With PBE0, we obtain for FeSi-type RuSi [P2_13] an energy of formation of -0.90 eV/atom. As measured, RuSi (phase not stated) has a formation enthalpy of -84.5 kJ/mol (298 K). Calculations on Mg6Rh5Ga [Immm] with r2SCAN yield an energy of formation of -0.49 eV/atom. Calculations on CsGeSe4Sm [P2_12_12_1] with r2SCAN+D4 yield an energy of formation of -1.36 eV/atom. Calculations on Na2SnTeS4 [I-4] with r2SCAN+rVV10 yield an energy of formation of -0.72 eV/atom. With r2SCAN, we obtain for Al4PdRuY2 [Amm2] an energy of formation of -0.73 eV/atom. Calculations on VMoGaC [P-6m2] with r2SCAN yield an energy of formation of -0.37 eV/atom. Calculations on brownmillerite AlCa2MnO5 with r2SCAN yield an energy of formation of -2.98 eV/atom. Calculations on GeINaO6 [P312] with HSE06 yield an energy of formation of -1.09 eV/atom. With GAM, we obtain for Li2CaAg2P2 [R-3m] (remark: doubtful: it includes the strain energy of another functional's geometry) an energy of formation of -0.24 eV/atom. With PBEsol, we obtain for BiRu3SbTi2 [R3m] (1 + 1 superlattice) an energy of formation of -0.37 eV/atom. Calculations on AlGa3P4 [P3m1] with LDA yield an energy of formation of -0.47 eV/atom. With r2SCAN, we obtain for Ba8InMg2 [C2/m] an energy of formation of -0.13 eV/atom. With r2SCAN+rVV10, we obtain for Pb2In3PaTe6 [C2/m] an energy of formation of -0.54 eV/atom. With MACE-MPA-0 (machine-learned potential), we obtain for CoGe2Ni4PdPt2Si2 [I4mm] an energy of formation of -0.44 eV/atom. With HSE06, we obtain for Co5Ni [P2/m] an energy of formation of -0.20 eV/atom. With r2SCAN, we obtain for BaHgZn4 [P6/mmm] (no spin) an energy of formation of -0.17 eV/atom. With r2SCAN, we obtain for a randomly mixed alloy of V3Ge0.5Al0.5 [Pm-3n] an energy of formation of -0.28 eV/atom. With r2SCAN, we obtain for CsCuS [Cmcm] an energy of formation of -0.88 eV/atom. Calculations on Cs2SrPu3O12 [R-3m] with r2SCAN yield an energy of formation of -2.58 eV/atom. With PBEsol, we obtain for Ca2VO3 [Immm] an energy of formation of -2.58 eV/atom. Calculations on EuILa2O4 [P4/mmm] with r2SCAN yield an energy of formation of -3.29 eV/atom. With r2SCAN+U, we obtain for CsF6MoV [Imma] an energy of formation of -2.97 eV/atom. Calculations on C15 TiCo2 [Fd-3m] with r2SCAN yield an energy of formation of -0.22 eV/atom. Calculations on Gd5Y3O12 [C2] with r2SCAN yield an energy of formation of -3.78 eV/atom. With HSE06, we obtain for InSb2Se3 [C2/m] an energy of formation of -0.23 eV/atom. Calculations on Ca3Sb3Sr2 [P6_3/mcm] with r2SCAN+rVV10 yield an energy of formation of -1.18 eV/atom. With PBEsol+D3, we obtain for In2O4Zn [Cmcm] (remark: doubtful: it includes the strain energy of another functional's geometry) an energy of formation of -1.58 eV/atom. Calculations on 14H-I2Pb with LDA (remark: doubtful: it includes the strain energy of another functional's geometry) yield an energy of formation of -0.94 eV/atom. In the lab, I2Pb (P-3m1) shows a formation enthalpy of -175.5 kJ/mol, or -0.6063 eV/atom (standard enthalpy quoted from a thermochemical table). Calculations on TlInSb4 [P6/mmm] (1 + 1 superlattice) with TPSS (remark: doubtful: it includes the strain energy of another functional's geometry) yield an energy of formation of 0.04 eV/atom. Calculations on AgLa2NiZn [P2_1/m] with PET-OMat-S (machine-learned potential) yield an energy of formation of -0.35 eV/atom. Calculations on MgYIr4 [F-43m] with PBEsol yield an energy of formation of -0.50 eV/atom. With r2SCAN, we obtain for Ge5N12Ti16 [P-6m2] an energy of formation of -1.56 eV/atom.